Calculated properties

compound  symmetry  system  method  remark  result  observed
Ba6ZnMn2Cl6F12  P-3  -  r²SCAN+U  -  formation energy -3.4 eV/atom  -
BeSiN<sub>2</sub> (beryllium silicon nitride)  Pmc2<sub>1</sub>  -  HSE06  -  volume 8 Å³/atom  BeSiN2 (Pna21): volume = 8.36 Å³/atom (diffraction)
Hf<sub>3</sub>Te<sub>8</sub>V  R-3m  -  r²SCAN+rVV10  -  site moments (V) 1.93 μB  -
K<sub>3</sub>Rb<sub>3</sub>S<sub>2</sub>Se<sub>3</sub>Te  R3  +1.5% [1-100] uniaxial strain, lateral dimensions fixed  HSE06  -  lowest optical phonon at the zone centre (negative if imaginary) 39.42 cm⁻¹  -
As<sub>23</sub>Br<sub>23</sub>S<sub>24</sub>Se<sub>2</sub>(10-1) surface  P1  -  r²SCAN+rVV10  -  surface energy 0.2 J/m2  -
half-Heusler HfRuSb  -  -  HSEsol  -  volume 20 Å³/atom  -
Ba2Mg2CuP3  P63/mmc  -  r²SCAN+rVV10  -  bulk modulus 60 GPa  -
AgAl<sub>2</sub>AuO<sub>4</sub>  P-6m2  -  r2SCAN  -  electronic permittivity 6.47; ionic permittivity 4.46; refractive index 2.54; birefringence 0.385; reflectance below the gap 0.190; electronic polarisability 13.7 Å³ per formula unit  -
Cd<sub>2</sub>Ge  Fm-3m  -  r²SCAN+D3(BJ)  -  density of states within about 0.2 eV of the Fermi level 0.207 states/eV per atom; mean Fermi velocity 9.529 10⁵ m/s  -
LaPdPt<sub>2</sub>  R-3m  -  r2SCAN  -  permittivity at 633 nm (ε1) -3.3; permittivity at 633 nm (ε2) 26  -
Sr6Nb2O11  P1  -  r2SCAN  -  hole mass (at 12° from a) 4.4 m_e; hole mass (at 13° from the normal to the ac plane) 8.8 m_e  -
AgAsNa<sub>2</sub>(110) surface  Cmcm  Na-terminated, with As beneath  r2SCAN  -  outer atoms move out from slab middle (Na) -0.26 Å  -
AuCa<sub>2</sub>IO<sub>2</sub>  R-3m  (10-10) biaxial strain, ε = +1.5%  LDA  -  volume 20 Å³/atom  -
Cu<sub>12</sub>GeZn<sub>3</sub>  P4/mmm  -  r2SCAN  -  states at the Fermi level 0.26 per eV per atom  -
BiKO<sub>6</sub>Sn<sub>2</sub>  P4mm  -  HSE06  -  volume 14 Å³/atom  -
Y6InP2Se3  C2/m  -  r2SCAN  -  absorption of a small sphere in water (400 to 700 nm) 18 μm²/μm³; absorption of a small sphere in water (700 to 1350 nm) 11 μm²/μm³  -
Cd<sub>3</sub>Li  P6<sub>3</sub>/mmc  -  r2SCAN  -  colour CIELAB (L*) 93; colour CIELAB (a*) -1; colour CIELAB (b*) 3; colour CIELAB (C*) 3  -
O<sub>14</sub>P<sub>4</sub>TlV<sub>2</sub>  P-1  -  HSE06  -  calculated least direct gap 1.61 eV; calculated band gap with spin-orbit coupling 1.60 eV  -
BeSe<sub>2</sub>Zn(102) surface  I-42d  -  r²SCAN+rVV10  -  surface energy 0.6 J/m2  -
In<sub>2</sub>S<sub>2</sub>Se  R-3m  -  PET-MAD-S 1.6+D3(BJ) (machine-learned potential)  -  formation energy -0.8 eV/atom  -
BiFeIrO6  P-31c  (10-12) surface, ending in O over O, O and O  r2SCAN  -  outer atoms move out from slab middle (O) -0.01 Å  -
CCe<sub>2</sub>N<sub>2</sub>O<sub>2</sub>  P-3m1  -  HSE06  -  largest spin moment on one atom 0.967 μB  -
AgCa<sub>2</sub>Pd  P2<sub>1</sub>/m  -  r2SCAN  -  resistivity times mean free path along worst axis 21.8 ×10⁻¹⁶ Ω m²  -
CoHf2N2  I4/mmm  -  r2SCAN  -  elastic constant (C11) 508 GPa; elastic constant (C12) 161 GPa; elastic constant (C13) 131 GPa; elastic constant (C33) 458 GPa; elastic constant (C44) 139 GPa; elastic constant (C66) 235 GPa  -
Ga(IO<sub>3</sub>)<sub>3</sub> (gallium iodate)  P6<sub>3</sub>  lithium in an interstitial position (Li<sub>i</sub>)  r²SCAN with HSE06 band edges  further charges may be stable  unpaired electrons (charge +1) 0.00; unpaired electrons (charge 0) 1  -
CaRhF6  P312  -  r2SCAN  -  Neel temperature 4.7 K; mean field temperature 13 K; Curie Weiss temperature -11 K; magnon bandwidth 7.0 meV; fastest magnon speed 4.7 km/s; slowest magnon speed 0.96 km/s  -
AgAl3  Pm-3m  -  r2SCAN  -  spin polarisation of the current, negative for the minority spin 0.00 %; lowest plasma frequency of any direction 10.51 eV; highest plasma frequency of any direction 10.51 eV; resistivity times mean free path 6.8 10⁻¹⁶ Ω m²; resistivity times mean free path, along the best axis 6.8 10⁻¹⁶ Ω m²; resistivity times mean free path, along the worst axis 6.8 10⁻¹⁶ Ω m²  -
AgGdO<sub>8</sub>W<sub>2</sub>  C2/m  -  r2SCAN  -  formation energy -2.5 eV/atom  -
CaIn<sub>6</sub>Rh  P4/mmm  -  r2SCAN  -  permittivity at 633 nm (ε1) -0.37; permittivity at 633 nm (ε2) 28  -
Ga<sub>8</sub>Ni<sub>4</sub>Sc  I4/mmm  -  r2SCAN  -  reflectance (450 nm) 52 %; reflectance (550 nm) 54 %; reflectance (633 nm) 51 %; reflectance (650 nm) 52 %  -
CsK4GaO4  Pbca  -  r2SCAN  -  nearest neighbours (Ga–O) 1.89 Å; nearest neighbours (K–O) 2.64 Å; nearest neighbours (Cs–O) 2.92 Å  -
AlRu<sub>2</sub>Si  P4/mmm  -  r2SCAN  -  interband ε2 (3 eV) 14; interband ε2 (5 eV) 7.3  -